Calculated properties

compound & space group & system & method & remark & result & measured \\
\hline
triclinic Be18NbWO22F3 & P1 & - & DFT (r2SCAN) & - & density 3.86 g/cm^3; formation energy ΔEcp relative to the most competing phases 36 meV atom⁻¹; cohesive energy 6.22 eV per atom; density of states at the Fermi level 0.02 per eV per atom & - \\
Tl2PtS2 & Immm & - & r2SCAN+rVV10 & - & calculated bandgap energy 0.0 eV & - \\
tetragonal MgZnO2 & P4/mmm & sheared by +4.5% between the [001] and [100] axes & DFT (r2SCAN) & doubtful & hole effective mass mh* harmonically averaged over directions 0.766 m_e & - \\
tetragonal RaNi2As2 & I4/mmm & - & DFT (r2SCAN) & - & calculated bandgap energy 0.0 eV & - \\
tetragonal Ta2RePd2 & I4/mmm & - & DFT (r2SCAN) & - & average volume per atom 16 Å3/atom & - \\
PaSi2 & I41/amd & no spin & DFT (r2SCAN) & - & density 8.59 g/cm^3; cohesive energy 5.76 eV per atom; density of states at the Fermi level 0.924 per eV per atom & - \\
monoclinic NiAu2GeO4 & P2/m & - & r2SCAN+U & - & max. atomic moment 1.68 μ_B & - \\
orthorhombic Rh2Se3 & Pbcn & - & DFT (r2SCAN) & - & net magnetic moment μ 0.0 μ_B/atom & - \\
V3Al & Pm-3n & - & PET-OMat-S (machine-learned potential) & - & lowest ω_opt(Γ) (< 0 if imaginary) 93.92 cm⁻¹ & - \\
orthorhombic C4H4O2N4 & Fmmm & - & HSE06+D3 & - & average volume per atom 9 Å3/atom & - \\
NpPd2Ge2 & I4/mmm & no spin & DFT (r2SCAN) & - & formation energy -0.2 eV per atom & - \\
face-centered cubic lanthanum & - & (001)-plane biaxial strain: +2% & DFT (PBE) & - & (ρλ)_ab 8.088 10⁻¹⁶ Ω m²; (ρλ)_c 8.272 10⁻¹⁶ Ω m²; average in-plane stress (tensile positive) 0.703 GPa & - \\
LuAgSe2 & P212121 & temperature: 300, bands: hse06, carriers: electrons, doping: 19 & strained cells' levels (r2SCAN, without spin-orbit coupling) & - & CBM deformation potential E_def 1.2 eV & - \\
triclinic InGaS2 & P-1 & - & r2SCAN, of the electrons alone & - & double refraction 0.556; optical index n 2.723 & - \\
CsIBr2 & R-3m & - & r2SCAN+rVV10 & - & highest Γ-point phonon frequency without LO–TO splitting 166 cm⁻¹; Raman shift of the strongest line from 120 to 400 cm⁻¹ 166 cm⁻¹; scattering efficiency S of the strongest band at Raman shifts from 120 to 400 cm⁻¹ 1304.0 10⁻⁹ per cm and steradian; total Raman efficiency S_tot in the 120–400 cm⁻¹ window without LO lines 1304.0 10⁻⁹ per cm and steradian; fraction of the full spectrum's integrated Raman intensity due to the strongest line from 120 to 400 cm⁻¹ 39 % & - \\
α-titanium & P63/mmc & P = 9 GPa & DFT (PBEsol) & - & lowest ω_opt(Γ) (< 0 if imaginary) 121.0 cm⁻¹; phonon-limited basal-plane resistivity at room temperature 47.12 micro-ohm cm; ρph(300 K) along c 43.36 micro-ohm cm; EPC constant λ 0.653; electron mean free path λ (300 K) 2.720 nm & Ti (P63/mmc) at ambient pressure: resistivity = 48 μΩ cm (single crystal, along c, 273 K), electron–phonon coupling constant = 0.38 (by McMillan's formula, from Tc and Debye temperature, mu* = 0.13); Ti (α, hexagonal close-packed, P63/mmc) at ambient pressure: resistivity = 45.35 μΩ cm (single crystal, in the basal plane, 298 K) \\
Na3As-type lithium phosphide & - & - & MS2 & - & average volume per atom 14 Å3/atom & volume = 14.63 Å³/atom (167 K, diffraction) \\
monoclinic WGeSi & C2/m & - & PET-OMAD-S (machine-learned potential) & - & formation energy -0.2 eV per atom & - \\
rhombohedral CdCN2 (cadmium cyanamide) & R-3m & - & r2SCAN+rVV10 & - & orientation-averaged dn/dp 2.21 10⁻³ per GPa; largest stress-optical coefficient 63 per TPa; maximum acousto-optic figure of merit M2 for longitudinal waves 1.08 10⁻¹⁵ s³/kg; max. Brillouin FOM (n⁷p²/ρv) 206.9 10⁻⁹ m² s/kg & - \\
inverse perovskite La3InN & - & - & r2SCAN+rVV10 & - & density 6.76 g/cm^3; cohesive energy 5.09 eV per atom; density of states at the Fermi level 0.44 per eV per atom & density = 6.821 g/cm³ (cubic, calculated from X-ray lattice parameter) \\
NiAs-type titanium arsenide & - & - & DFT (LDA) & - & formation energy -1.0 eV per atom & - \\
trigonal Ti3MoS2Se6 & P3m1 & - & rev-vdW-DF2 & - & calculated bandgap energy 0.0 eV & - \\
Fe3F8 & P-1 & - & r2SCAN+U & - & density 3.71 g/cm^3; formation energy ΔEcp relative to the most competing phases 55 meV atom⁻¹ & - \\
rhombohedral CrSbO3 & R-3 & - & DFT (r2SCAN) & - & calculated bandgap energy 2.4 eV & - \\